First-principles data

At the HSE06 level, PbRbF3 (space group #148) shows an atomic volume of 22.4 Å^3/atom.

At the PET-OMAD-S (machine-learned potential) level, VTa3C4 (space group #11) (+2% equibiaxial strain in (001)) shows an elastic strain energy of 12.19 meV per atom and an average in-plane normal stress (+ tensile, − compressive) of 9.216 GPa.

According to r²SCAN, SnBaOTe (space group #129) has an E_form of -1.56 eV per atom.

At the r²SCAN+rVV10 level, BaGeF4 (space group #12) shows an energy cost of exfoliation per unit area (ΔE_exf) of 16.4 meV/Å².

According to r²SCAN, LuGdBaO4 (space group #63) has a theoretical density of 7.89 g/cm³, an energy relative to competing phases of 39 meV per atom and an atomization energy per atom of 6.60 eV per atom.

At the PBEsol level, Cr (space group Im-3m) shows a c44 of 102.6 GPa, a ν_VRH of 0.301, a polycrystalline longitudinal sound velocity of 7.689 km s⁻¹, a S-wave velocity of the polycrystalline material of 4.101 km s⁻¹ and a Debye temperature derived from elastic moduli of 611.2 K. Experimentally, it has a C44 of 99 GPa (bcc, 298 K), a Poisson's ratio of 0.21 (bcc), a longitudinal speed of sound of 6.608 km/s (293 K), a transverse speed of sound of 3999 m/s (bcc, polycrystal) and a Debye temperature of 630 K (compiled low-temperature limit).

At the r²SCAN+rVV10 level, wurtzite LiI shows an atomic volume of 32.1 Å^3/atom. As measured, LiI (Fm-3m) has a volume of 27.00 Å³/atom (diffraction).

According to r²SCAN, Mn3Ni4CaO12 (space group #204) has a net magnetization of 0.75 μ_B/atom.